First-principles data

tetragonal FeCo4Ir in P4/mmm
functional: r2SCAN
incompressibility: 216 GPa

tetragonal Ir4Ni2AlIn5 in I4/mmm
functional: MACE-MPA-0 (machine-learned potential)
incompressibility: 166 GPa

rhombohedral Mn2ScInO6 in R3
functional: r²SCAN+U
incompressibility: 174 GPa

monoclinic CoTiO3F in Cc
functional: r²SCAN+U
incompressibility: 190 GPa

cubic SnGe7 in P-43m
functional: r2SCAN
incompressibility: 65 GPa

Cs2AgBiCl6 double perovskite
functional: revPBE
incompressibility: 17 GPa

orthorhombic BiCuPdS3 in P2_12_12_1
functional: r2SCAN
incompressibility: 60 GPa

tetragonal Nb3Ge in P4_2/n
functional: r²SCAN+rVV10
incompressibility: 189 GPa

tetragonal Mg2TiIr5B2 in P4/mbm
functional: r2SCAN
incompressibility: 238 GPa

Zr2AlSn in P21/m
functional: r2SCAN
incompressibility: 109 GPa

orthorhombic Pt3In2Si in Cmcm
functional: r2SCAN
incompressibility: 154 GPa

monoclinic SnNb5Se8 in C2/m
functional: r2SCAN
incompressibility: 72 GPa

cubic NbPdCu4 in F-43m
functional: r2SCAN
incompressibility: 190 GPa

monoclinic Hf2GePtS8 in C2/m
functional: MACE-MPA-0 (machine-learned potential)
incompressibility: 49 GPa

rhombohedral Hf3TaFe8 in R3m
functional: r2SCAN
incompressibility: 165 GPa
experiment: Hf3TaFe8 (alloy, P63/mmc): bulk modulus = 247 GPa (synchrotron X-ray diffraction to 10 GPa)

tetragonal Mn2Co4GeP in I4_1/amd
functional: r2SCAN
incompressibility: 222 GPa

triclinic Mg2ZnSi2 in P-1
functional: r2SCAN
incompressibility: 68 GPa

tetragonal Hf4AgZn in P4/mmm
functional: r2SCAN
incompressibility: 119 GPa

monoclinic YPd2Au6 in C2/m
functional: r2SCAN
incompressibility: 140 GPa

trigonal Hf3NbAl2C2 in P3m1
functional: r2SCAN
incompressibility: 154 GPa

ZnSO4·H2O in C2/c
functional: r2SCAN
incompressibility: 62 GPa

SrPbCu2As2 in P-3m1
functional: PET-OMat-S (machine-learned potential)
incompressibility: 61 GPa

orthorhombic Ag3Cu3Pt in Cmcm
functional: EAM (force field)
incompressibility: 106 GPa

NbVW2S8 in Pmm2
functional: r²SCAN+rVV10
incompressibility: 56 GPa

orthorhombic Rb2Ag2SnTe4 in Ibam
functional: r²SCAN+rVV10
incompressibility: 22 GPa

rock-salt ZnO in Fm-3m
functional: r2SCAN
incompressibility: 193 GPa
experiment: bulk modulus = 191 GPa (powder, 300 K, X-ray P-V-T Birch-Murnaghan fit)

cubic KI in Fm-3m
functional: vdW-DF3-opt2
incompressibility: 14 GPa
experiment: bulk modulus = 11.7 GPa

Sr2Ir3PtGe4 in P-4m2
functional: r2SCAN
incompressibility: 132 GPa

tetragonal PtAlO4 in I4_1md
functional: r2SCAN
incompressibility: 244 GPa

trigonal SnGe4Si7 in P3m1
functional: GFN1-xTB (tight binding)
incompressibility: 77 GPa

spinel Sn3N4 in Fd-3m
functional: B3LYP
incompressibility: 174 GPa
experiment: bulk modulus = 149 GPa (γ, spinel, equation of state)

β-ThCl4
functional: r²SCAN+rVV10
incompressibility: 41 GPa